Simulation summary

* NbNiZn2 [#123]: r2SCAN quadrupole coupling size (Ni) 3.03 MHz, highest NQR line (Ni) 1.51 MHz, field gradient Vzz (Zn) -2.01 ×10²¹ V/m², field gradient's asymmetry (Zn) 0.00, quadrupole coupling size (Zn) 5.94 MHz, highest NQR line (Zn) 1.78 MHz
* NaTaTe2 [P21/m]: r2SCAN+rVV10 bulk modulus 52 GPa
* AlPt [#129]: r2SCAN formation energy -1.01 eV/atom [experimental value: AlPt (P213): formation enthalpy -47.95 kcal/mol (298 K)]
* Br2Cl4Cs2Te [#139]: r2SCAN+D3(BJ)-ATM electron effective mass 0.55 m_e
* AuCoNa4O5 [#63]: r2SCAN+U bulk modulus 70 GPa
* β-cristobalite O2Si [#122]: HSE06 calculated smallest direct gap 7.709 eV [experimental value: O2Si (P42/mnm): optical gap 8.75 eV (single crystal, 290 K, optical absorption threshold)]
* Sr4Th3PuN8 [R-3m]: r2SCAN shifted to the HSE06 gap refractive index at 589 nm (across c) 2.91, refractive index at 589 nm (along c) 2.68
* AgGa [#59]: r2SCAN permittivity at 633 nm (ε1) -26, permittivity at 633 nm (ε2) 21